DFT results

| Compound | Space group | System | observed | Functional | Result |
|---|---|---|---|---|---|
| Ca$_{6}$RuO$_{8}$ | Fm$\bar{3}$m | - | - | r2SCAN | theoretical least direct gap 0.56 eV |
| TlBi$_{2}$O$_{4}$Cl | P4/mmm | - | - | HSE06 | theoretical least direct gap 2.98 eV; theoretical band gap with spin-orbit coupling 2.18 eV; theoretical least direct gap with spin-orbit coupling 2.81 eV |
| HgCd$_{4}$Te$_{5}$ | R3m | - | HgCd4Te5 (alloy, F-43m): band gap = 1.05 eV (300 K, optical transmission) | HSE06+D3 | theoretical least direct gap 1.13 eV; density 6.38 g/cm³; energy above competing phases 2 meV/atom |
| PbCu$_{4}$(SeO$_{3}$)$_{4}$Br$_{2}$ | C2/c | - | - | HSE06 | theoretical least direct gap 2.76 eV; theoretical band gap with spin-orbit coupling 2.59 eV |
| Cs2Sr(SeO3)2 | R-3m | - | - | HSE06 | theoretical least direct gap 5.85 eV; theoretical band gap with spin-orbit coupling 5.74 eV |
| Zn$_{2}$MnSe$_{3}$ | Cc | - | - | HSE06 | theoretical least direct gap 2.68 eV |
| MoTeS | Pnnm | - | - | HSE06 | theoretical least direct gap 1.39 eV; theoretical band gap with spin-orbit coupling 1.03 eV |
| Ce$_{3}$AlVS$_{7}$ | P6$_{3}$ | - | - | HSE06 | theoretical least direct gap 2.53 eV |
| CdGeP$_{2}$ chalcopyrite | - | r²SCAN-relaxed geometry | band gap = 1.8 eV (chalcopyrite, 298 K) | DD-r2SCANH with spin-orbit coupling | theoretical least direct gap 1.70 eV |
| K$_{2}$WO$_{4}$ | C2/m | - | - | r2SCAN+rVV10 | theoretical least direct gap 5.43 eV |
| LiTlSrCl$_{4}$ | P2$_{1}$/m | - | - | HSE06 | theoretical least direct gap 5.65 eV; theoretical band gap with spin-orbit coupling 5.11 eV; theoretical least direct gap with spin-orbit coupling 5.33 eV |
| cubic double perovskite Sr$_{2}$GaTaO$_{6}$ | - | - | - | r2SCAN | theoretical least direct gap 4.51 eV; theoretical band gap with spin-orbit coupling 4.40 eV |